First-principles data

| Crystal | Space group | System | Method | Calculated band gap [eV] | experiment |
|---|---|---|---|---|---|
| BeZnSnGeP4 | C2, No. 5 | - | DFT-LDA | 0.84 | - |
| Al7Te10 | R32, No. 155 | - | HSE | 2.12 | - |
| BaPtGa | P63/mmc | - | HSE | 0.00 | - |
| Mg5ZnO6 | P-3m1, No. 164 | biaxial ε_∥ = +0.75%, (0001) plane | r²SCAN | 4.23 | - |
| NH4NbO(C2O4)2·4H2O | P21/m, No. 11 | - | HSE | 5.19 | - |
| Mn3AuN | Pm-3m, No. 221 | - | r²SCAN | 0.00 | - |
| Ra2Ge | Fm-3m, No. 225 | - | HSE | 0.00 | - |
| Ni2RuPt | I-4m2, No. 119 | - | HSE | 0.00 | - |
| C2H6TeSBr4 | P-1 | - | r2SCAN+rVV10 | 2.13 | - |
| Sc3PTe | P21/m, No. 11 | - | HISS+SOC | 0.00 | - |
| Y2Ge2O7 | C2/m, No. 12 | - | HSE | 5.90 | - |
| LaScNi2Ga2 | P-3m1, No. 164 | - | HSE12s | 0.00 | - |
| SrLaAlTiO6 | R3, No. 146 | - | r²SCAN | 3.43 | - |
| BaPdO3 | P63mc | - | evGW@r2SCAN | 3.93 | - |
| NbVCP | P-6m2, No. 187 | - | r²SCAN | 0.00 | - |
| InGaAs2 | Cm, No. 8 | - | HSE | 0.66 | Ga0.5In0.5As (alloy): band gap 0.8 eV (polycrystal, 100 K, direct, n = 5e16 to 2.5e18 cm-3, photoconductivity) |
| Fe3ZnAl4 | P4/mmm | - | r²SCAN | 0.00 | - |
| Na2BaCrO4 | I-42m, No. 121 | - | HSE | 3.85 | - |
| Cd2Hg3ZnS6 | P3m1, No. 156 | - | TASK | 1.26 | - |
| BaTi2O5 | Pnma | +1.6% uniaxial strain along [010] | HSE | 4.41 | unstrained BaTi2O5 (C2): band gap 3.4 eV (single crystal, optical absorption edge) |
| VTiSiC3 | P3m1, No. 156 | sheared by +3.6% between the [11-20] and [1-100] axes | HSE | 0.00 | - |
| monoclinic SrCrO4 | - | - | r2SCAN0 | 5.49 | band gap 2.44 eV |
| YScAs2 | R-3m, No. 166 | - | SCAN+rVV10 | 0.00 | - |
| Rb2K2Sr3CaBi4 | Fmm2 | - | HSE | 1.21 | - |